DFT results

r2SCAN gives LaRu2AsN [Cmcm] an average volume per atom of 16.2 Å3/atom.
LDA predicts that tetragonal CdNaPO<sub>4</sub> [I-4] has an average volume per atom of 14.8 Å3/atom. In the lab, CdNaPO4 (Pna21) shows a volume of 12.71 Å³/atom (diffraction).
revPBE predicts that alpha-Bi2O3 [P21/c] has an average volume per atom of 18.3 Å3/atom. Experiment gives it a volume of 16.51 Å³/atom (diffraction).
r2SCAN predicts that tetragonal strontium magnesium platinum phosphide (Sr<sub>2</sub>MgPt<sub>7</sub>P<sub>3</sub>) [I-4m2] has an average volume per atom of 17.5 Å3/atom.
r2SCAN gives GaTiVO6 [P42nm] an average volume per atom of 10.0 Å3/atom.
rev-vdW-DF2 predicts that orthorhombic Br [Cmce] has an average volume per atom of 30.8 Å3/atom. Experiment gives Br (Cmce) a volume of 32.25 Å³/atom (80 K, diffraction).
r2SCAN predicts that orthorhombic Ag-Zn compound AgZn [Cmmm] has an average volume per atom of 15.5 Å3/atom. Measurements on AgZn (Pm-3m) find a volume of 15.72 Å³/atom (diffraction).
HSE06 predicts that orthorhombic Hf<sub>3</sub>SeS<sub>2</sub> [Cmcm] has an average volume per atom of 17.6 Å3/atom.
r2SCAN predicts that In4SbP3 [Cm] has an average volume per atom of 27.9 Å3/atom.
r2SCAN predicts that monoclinic barium lanthanum nickel arsenide (Ba<sub>2</sub>La<sub>2</sub>NiAs<sub>4</sub>) [P2<sub>1</sub>/c] has an average volume per atom of 29.4 Å3/atom.
PET-OMat-S+D3(BJ) (machine-learned potential) predicts that kawazulite (Bi<sub>2</sub>Te<sub>2</sub>Se) (+3% uniaxial strain along [1-100]) has an average volume per atom of 31.9 Å3/atom.
r2SCAN gives rhombohedral SrRa<sub>2</sub>PoO<sub>6</sub> [R-3] an average volume per atom of 17.4 Å3/atom.
r2SCAN gives orthorhombic La-Zn compound La<sub>2</sub>Zn [Cmcm] an average volume per atom of 30.3 Å3/atom.
r2SCAN+rVV10 gives RbBa2LaTe4 [P2/m] an average volume per atom of 41.2 Å3/atom.
r2SCAN predicts that tetragonal Ta-Nb-W compound Ta<sub>4</sub>Nb<sub>3</sub>W [P4/mmm] has an average volume per atom of 17.7 Å3/atom.
LDA gives hexagonal In-Sn compound InSn [P-6m2] (1 + 1 superlattice) an average volume per atom of 25.0 Å3/atom.
SevenNet-0 (machine-learned potential) gives tetragonal V-Cr-Ru compound V<sub>6</sub>CrRu [P4/mmm] an average volume per atom of 13.0 Å3/atom.
CHGNet 0.3.0+D3(BJ) (machine-learned potential) predicts that tetragonal MoKCs<sub>2</sub>BrF<sub>5</sub> [I4mm] (+3% biaxial strain in the (001) plane) has an average volume per atom of 24.4 Å3/atom.
r2SCAN gives monoclinic Sr-Cu compound Sr<sub>5</sub>Cu [Cm] an average volume per atom of 47.4 Å3/atom.
r2SCAN predicts that tetragonal ZrSr<sub>2</sub>O<sub>2</sub>Se<sub>2</sub> [I4/mmm] has an average volume per atom of 20.6 Å3/atom.
SevenNet-0 (machine-learned potential) predicts that cubic Cr-Sn compound Cr<sub>3</sub>Sn [Pm-3n] has an average volume per atom of 13.3 Å3/atom.
r2SCAN0 gives cubic lithium vanadium ruthenium silicide (LiVRuSi) [F-43m] an average volume per atom of 12.1 Å3/atom.
r2SCAN gives monoclinic Cu<sub>2</sub>CaSeS [C2/m] an average volume per atom of 18.3 Å3/atom.
vdW-DF2 predicts that CdI2-type CoI<sub>2</sub> has an average volume per atom of 34.4 Å3/atom.